With DFT-PBEsol, we obtain for orthorhombic Mg2O4Si [Cmc21] (under 20 GPa) a mean atomic volume of 8.0 Å3/atom. In experiments on Mg2O4Si (Pnma) at ambient pressure, the volume is 10.37 Å³/atom (295 K, diffraction).